First-principles data

Formula; Symmetry; Case; Method; Result; expt.
RhIr2InB; P4/mmm; -; r2SCAN; "energy above the convex hull 78 meV atom⁻¹; cohesive energy 5.90 eV per atom; density of states at the Fermi energy 0.52 per eV per atom; unenhanced Sommerfeld coefficient γ 6.10 mJ/(mol K²); theoretical density 14.46 g/cc; ΔE_f with SOC -0.225 eV per atom"; -
GdBi4O8; Cm, No. 8; -; r2SCAN; "energy above the convex hull 111 meV atom⁻¹; cohesive energy 4.38 eV per atom; density of states at the Fermi energy 0.05 per eV per atom; unenhanced Sommerfeld coefficient γ 1.6 mJ/(mol K²); theoretical density 8.75 g/cc; ΔE_f with SOC -1.480 eV per atom"; -
Ca2MgSn9; P4/mmm, No. 123; -; r2SCAN; "energy above the convex hull 107 meV atom⁻¹; cohesive energy 3.13 eV per atom; density of states at the Fermi energy 0.34 per eV per atom; unenhanced Sommerfeld coefficient γ 9.6 mJ/(mol K²); theoretical density 6.18 g/cc; ΔE_f with SOC -0.197 eV per atom"; -
Sc4Ru3Al; R-3m, No. 166; -; r2SCAN; "energy above the convex hull 3 meV atom⁻¹; cohesive energy 5.44 eV per atom; density of states at the Fermi energy 0.49 per eV per atom; unenhanced Sommerfeld coefficient γ 9.28 mJ/(mol K²); theoretical density 6.26 g/cc"; -
delafossite CuFeO2; R-3m, No. 166; -; harmonic phonons (r2SCAN+U, with PBEsol+U's Born charges); phonon heat capacity at 298 K in the harmonic approximation (r2SCAN+U) 78.8 J/(mol K); heat capacity 19.13 cal/(mol K) (298 K)
CaCuO2; P4/mmm; +1.8% shear strain between [001] and [100]; PBEsol+DMFT; Sommerfeld coefficient 3.668 mJ/(mol K²); -
La3Ag6In5; Immm, No. 71; -; r2SCAN; "energy above the convex hull 1 meV atom⁻¹; cohesive energy 3.35 eV per atom; density of states at the Fermi energy 0.65 per eV per atom; unenhanced Sommerfeld coefficient γ 21.4 mJ/(mol K²); theoretical density 8.16 g/cc"; -
Hf2Mn3Fe; R-3m, No. 166; +1% uniaxial strain along [0001]; PBEsol+DMFT; Sommerfeld coefficient 47.634 mJ/(mol K²); -
VCo2; Immm, No. 71; on the lattice of VPt2; PBEsol+DMFT; Sommerfeld coefficient 40.02 mJ/(mol K²); -
Ta6PdPt; Pm-3, No. 200; +1.6% uniaxial strain along [111]; PBEsol+DMFT; Sommerfeld coefficient 16.712 mJ/(mol K²); -
Sc2ZrZn5; I4/mmm; -; r2SCAN; "energy above the convex hull 76 meV atom⁻¹; cohesive energy 2.96 eV per atom; density of states at the Fermi energy 0.51 per eV per atom; unenhanced Sommerfeld coefficient γ 9.52 mJ/(mol K²); theoretical density 6.17 g/cc"; -
La4BiNSe2; Cmcm; -; r2SCAN+rVV10; "energy above the convex hull 82 meV atom⁻¹; cohesive energy 5.52 eV per atom; density of states at the Fermi energy 0.56 per eV per atom; unenhanced Sommerfeld coefficient γ 10.48 mJ/(mol K²); theoretical density 6.70 g/cc; ΔE_f with SOC -1.811 eV per atom"; -
X2-Y2SiO5; -; -; r2SCAN; "equilibrium volume at 300 K 13.53 Å³ per atom; density at 300 K 4.39 g/cc; static-lattice bulk modulus 97 GPa; heat capacity C_p at 300 K 144.8 J/(mol K); mass-specific heat capacity at 300 K 0.506 kJ/(kg K)"; volume 13.32 Å³/atom (diffraction), density 4490 kg/m³ (I2/a setting), bulk modulus 108 GPa (polycrystal, impulse excitation)
Ti2ReIr; Cmcm; -; r2SCAN+DMFT at 600 K with a fixed double counting; "smaller of the magnetic-ion shares of the valence and conduction band edge states in DMFT, taken as 0 when no gap exists or a wide band sets it 0.00 %; electronic heat capacity coefficient by DMFT 1.6 mJ/(mol K²)"; -
VWS3Se; P3m1; -; PBEsol+DMFT; Sommerfeld coefficient 14.436 mJ/(mol K²); -
C15 NbCr2; -; -; r2SCAN; "energy above the convex hull 151 meV atom⁻¹; cohesive energy 4.32 eV per atom; density of states at the Fermi energy 0.99 per eV per atom; unenhanced Sommerfeld coefficient γ 6.99 mJ/(mol K²); theoretical density 7.92 g/cc"; density 7.76 g/cm³
BaMg2AgGa; I4mm; -; r2SCAN; "energy above the convex hull 28 meV atom⁻¹; cohesive energy 2.51 eV per atom; density of states at the Fermi energy 0.69 per eV per atom; unenhanced Sommerfeld coefficient γ 8.15 mJ/(mol K²); theoretical density 4.60 g/cc"; -
CaRhGa3; I4mm, No. 107; -; r2SCAN; "energy above the convex hull 76 meV atom⁻¹; cohesive energy 3.80 eV per atom; density of states at the Fermi energy 0.51 per eV per atom; unenhanced Sommerfeld coefficient γ 6.05 mJ/(mol K²); theoretical density 6.14 g/cc"; -
1T-SnSe2; -; -; r2SCAN+rVV10; "phonon entropy at 50 K 15.6 J/(mol K); phonon entropy at 100 K 43.8 J/(mol K); phonon entropy at 200 K 87.0 J/(mol K); phonon entropy at 298 K 114.9 J/(mol K); phonon entropy at 600 K 166.2 J/(mol K); phonon entropy at 1000 K 204.0 J/(mol K)"; standard entropy 28.45 cal/(mol K) (298 K, derived from dissociation pressure at 360-600 C, dew-point vapour pressure)
ScAl2B6; P6/mmm, No. 191; -; r2SCAN; "energy above the convex hull 38 meV atom⁻¹; cohesive energy 5.71 eV per atom; density of states at the Fermi energy 0.18 per eV per atom; unenhanced Sommerfeld coefficient γ 3.78 mJ/(mol K²); theoretical density 3.38 g/cc"; -
BaBe2(BO3)2; Fddd, No. 70; -; r2SCAN; "phonon entropy at 50 K 13 J/(mol K); phonon entropy at 100 K 43 J/(mol K); phonon entropy at 200 K 102 J/(mol K); phonon entropy at 298 K 157 J/(mol K); phonon entropy at 600 K 293 J/(mol K); phonon entropy at 1000 K 415 J/(mol K)"; -
AgMgGaTe3; Cm; -; r2SCAN+rVV10; "heat capacity at constant volume (50 K) 67.2 J/(mol K); heat capacity at constant volume (100 K) 109.2 J/(mol K); heat capacity at constant volume (200 K) 136.2 J/(mol K); heat capacity at constant volume (298 K) 143.4 J/(mol K); heat capacity at constant volume (600 K) 148.2 J/(mol K); heat capacity at constant volume (1000 K) 148.8 J/(mol K)"; -
Ca2CoPdN; P4/mmm; -; r2SCAN; "energy above the convex hull 42 meV atom⁻¹; cohesive energy 4.22 eV per atom; density of states at the Fermi energy 0.08 per eV per atom; unenhanced Sommerfeld coefficient γ 0.95 mJ/(mol K²); theoretical density 4.89 g/cc"; -
Mg2Zn3; Fdd2, No. 43; -; r2SCAN; "energy above the convex hull 86 meV atom⁻¹; cohesive energy 1.63 eV per atom; density of states at the Fermi energy 0.32 per eV per atom; unenhanced Sommerfeld coefficient γ 3.75 mJ/(mol K²); theoretical density 4.65 g/cc"; -